We ran r2SCAN+rVV10 with HSE06 band edges on a barium vacancy in BaMg2Bi2 (P-3m1, No. 164) (under the most favorable growth conditions for the defect) and found that its defect formation energy at the valence band maximum (q = +2) is 2.44 eV, its defect formation energy at the valence band maximum (q = 0) is 1.72 eV, its defect formation energy at the valence band maximum (q = -1) is 1.74 eV and its defect formation energy at the valence band maximum (q = -2) is 1.81 eV.
When Y2NiAl6Si4 (R-3m, No. 166) is calculated with r2SCAN meta-GGA, the yttrium 4d density of states at the Fermi energy per eV per yttrium atom is 0.40, the nickel 3d density of states at the Fermi energy per eV per nickel atom is 0.13, the aluminum 3p density of states at the Fermi energy per eV per aluminum atom is 0.13 and the silicon 3p density of states at the Fermi energy per eV per silicon atom is 0.13.
We ran HSE06 hybrid DFT on MgCoTeO6 (P-31c) and found that its computed band gap is 2.67 eV.
We ran HSE06 hybrid DFT on SrCa3O4 (Pm-3m) (+3% biaxial strain in the (001) plane) and found that its computed lowest direct bandgap is 4.802 eV.
When indium on the barium site in BaIn2Se4 (Fddd, No. 70) (Wyckoff site 8a, x = 0.12, y = 0.12, z = 0.12) is calculated with r2SCAN+rVV10 with HSE06 band edges, the 300 K emission peak width (FWHM) for capture of a CBM electron by the 0 charge state is 0.37 eV.
When Rb5TlCl6 (C2/m, No. 12) is calculated with r2SCAN+rVV10, the vibrational free energy at 50 K is 16 meV per atom, the vibrational free energy at 100 K is 7 meV per atom, the vibrational free energy at 200 K is -25 meV per atom, the vibrational free energy at 298 K is -69 meV per atom, the vibrational free energy at 600 K is -249 meV per atom and the vibrational free energy at 1000 K is -548 meV per atom.
When a niobium vacancy in Cu3NbSe2S2 (Cmm2, No. 35) (under the most favorable growth conditions for the defect) is calculated with r2SCAN with HSE06 band edges, the defect formation energy at the valence band maximum (q = -2) is 4.78 eV, the defect formation energy at the valence band maximum (q = -3) is 7.39 eV and the defect formation energy at the valence band maximum (q = -4) is 10.39 eV.
When InGaSb2(001) [zincblende (100)]/AlSb(100), coincidence cell 2 is calculated with r2SCAN+rVV10 with dielectric-dependent hybrid r2SCAN band edges (remark: not checked against measurements), the valence band lineup (InGaSb2 measured from AlSb) is 0.63 eV and the conduction band lineup (InGaSb2 measured from AlSb) is -0.99 eV.
We ran BEEF-vdW on BeK2SiTeSe3 (P1, No. 1) and found that its hole effective mass (harmonic mean over directions) is 0.642 mₑ.
When mobile holes (h⁺) in CdSe (R3m, No. 160) is calculated with HSE06 with spin–orbit coupling, the absolute Seebeck coefficient S(T = 300 K) at doping level N = 1e+18 cm⁻³ is 506 μV K⁻¹, the absolute Seebeck coefficient S(T = 300 K) at doping level N = 1e+19 cm⁻³ is 311 μV K⁻¹, the absolute Seebeck coefficient S(T = 300 K) at doping level N = 1e+20 cm⁻³ is 135 μV K⁻¹ and the absolute Seebeck coefficient S(T = 300 K) at doping level N = 1e+21 cm⁻³ is 37 μV K⁻¹.
We ran vdW-DF2 on V substituting for Zn in stannite Cu2ZnSiTe4 (I-42m) (1 in 5) (remark: doubtful: the moment doesn't fit the electron count, so bands are partly filled on this k-mesh) and found that its total spin magnetic moment of the cell is 2.79 Bohr magnetons and its maximum local spin moment is 2.338 Bohr magnetons.
We ran r2SCAN meta-GGA on BaSrMg2 (P4/mmm) and found that its EFG tensor eigenvalue Vzz for Ba is 2.44 ×10²¹ V/m², its ηQ(Ba) is 0.00, its size of the Ba NMR quadrupolar coupling CQ is 13.9 MHz, its highest Ba NQR frequency is 6.97 MHz, its EFG tensor eigenvalue Vzz for Sr is -0.43 ×10²¹ V/m² and its ηQ(Sr) is 0.00.
When K2Li2SnTe4 (Fmm2, No. 42) is calculated with r2SCAN+rVV10, the net spin moment is 0.00 μB per atom.
When Na3Cr2USe6 (C2/m, No. 12) is calculated with r2SCAN meta-GGA, the average volume per atom is 22.8 Å³ per atom.
When TiNb4O5 (P4/mmm) is calculated with r2SCAN meta-GGA, the ΔEf is -2.33 eV atom⁻¹.
When Mn5Hg3S8 (P3m1, No. 156) is calculated with r2SCAN meta-GGA (remark: not the ground state), the computed band gap is 0.29 eV.
We ran r2SCAN meta-GGA on SrLa5Mg6 (Immm) and found that its EFG tensor eigenvalue Vzz for Sr is 0.43 ×10²¹ V/m², its ηQ(Sr) is 0.55, its size of the Sr NMR quadrupolar coupling CQ is 3.20 MHz and its highest Sr NQR frequency is 0.519 MHz.
We ran r2SCAN meta-GGA on the (001) surface plane of SrRh2As2 (I4/mmm, No. 139) (Sr termination above As and, on the other side, As termination above 2 Rh) and found that its surface energy averaged over both terminations is 0.71 J m⁻² and its azimuthally averaged mean surface stress (tensile > 0) is 0.8 N/m.
We ran r2SCAN meta-GGA on La2MgCu4Ga3 (P-4m2, No. 115) and found that its 5d orbital population per La atom (occupied states) is 2.3, its occupied La 5d band center relative to the Fermi level is -2.15 eV, its 4f orbital population per La atom (occupied states) is 0.1, its occupied La 4f band center relative to the Fermi level is -1.69 eV, its 3d orbital population per Cu atom (occupied states) is 9.7 and its occupied Cu 3d band center relative to the Fermi level is -3.19 eV.
We ran r2SCAN meta-GGA on Ba2SrSn2 (P4/mbm, No. 127) and found that its intraband plasma frequency is 1.62 eV, its vF,rms is 2.24 ×10⁵ m/s, its ρ·λ is 44.3 ×10⁻¹⁶ Ω m², its smallest principal plasma frequency is 1.21 eV, its ωp,max is 2.23 eV and its resistivity scaling figure of merit ρλ for the best axis is 24.7 ×10⁻¹⁶ Ω m².
We ran r2SCAN+rVV10 on a TiNBr/Bi2Te2Se heterobilayer (remark: unreliable, as it has next to no gap) and found that its adhesion energy is 11.56 meV/Å² and its interface spacing is 3.583 angstrom.
We ran HSEsol on Mg2Pd2Al (Immm, No. 71) and found that its lowest zone-centre optic mode frequency (negative when imaginary) is 77.04 1/cm.
When CaPtAl2 (R3m, No. 160) is calculated with r2SCAN meta-GGA, the ΔEf is -0.86 eV atom⁻¹.
When C4H20I8N2O4Sb2 (P21/c, No. 14) is calculated with r2SCAN+rVV10, the 5p orbital population per Sb atom (occupied states) is 2.1, the band center ε_5p − E_VBM of occupied Sb states is -3.67 eV, the 2p orbital population per C atom (occupied states) is 2.8, the band center ε_2p − E_VBM of occupied C states is -6.60 eV, the 2p orbital population per O atom (occupied states) is 5.0 and the band center ε_2p − E_VBM of occupied O states is -5.49 eV.
When I4/mmm Mn2Au(001) on P4/nmm BaHBr(001) is calculated with r2SCAN+rVV10 (remark: this method failed a lab check: work of separation), the work of separation per unit area is 0.526 J m⁻².
When BaCu6Te6Se (P2, No. 3) is calculated with r2SCAN meta-GGA, the intraband plasma frequency is 0.40 eV, the vF,rms is 2.70 ×10⁵ m/s, the ρ·λ is 899 ×10⁻¹⁶ Ω m², the smallest principal plasma frequency is 0.28 eV, the ωp,max is 0.48 eV and the resistivity scaling figure of merit ρλ for the best axis is 633 ×10⁻¹⁶ Ω m².
When HfPdCu (I4mm, No. 107) is calculated with r2SCAN+D3(BJ)-ATM, the ΔEf is -0.54 eV atom⁻¹.
When Rb3Li2UBr9 (P-3m1) is calculated with r2SCAN+U shifted to the HSE06 gap, the RI (long-wavelength limit) is 1.74, the ε_inf is 3.01, the RI at 589 nm is 1.77, the birefringence Δn at long wavelengths is 0.007, the 589 nm birefringence is 0.009 and the Vd is 26.
When AgGaS2 (P3m1, No. 156) (ε_[11-20] = +3%, uniaxial) is calculated with HISS, the computed band gap is 1.86 eV. Experimentally, unstrained AgGaS2 (I-42d) has a band gap of 2.7 eV.
We ran r2SCAN meta-GGA on EuIn (P4/mmm) and found that its color coordinate L* is 81, its colour parameter a* is 0.00, its CIELAB yellow-blue coordinate b* is -6 and its C*ab is 6.
When the (110) surface of La2H3O (Pn-3m) is calculated with r2SCAN+rVV10, the surface formation energy is 0.94 J m⁻².
We ran r2SCAN meta-GGA on ordered MnSi0.5Ge0.5 (P21, No. 4) and found that its net spin moment is 1.07 μB per atom. When MnSi0.5Ge0.5 (alloy, B20 cubic chiral, P213) is measured, the saturation moment per atom is 0.5 μB (high-field magnetization).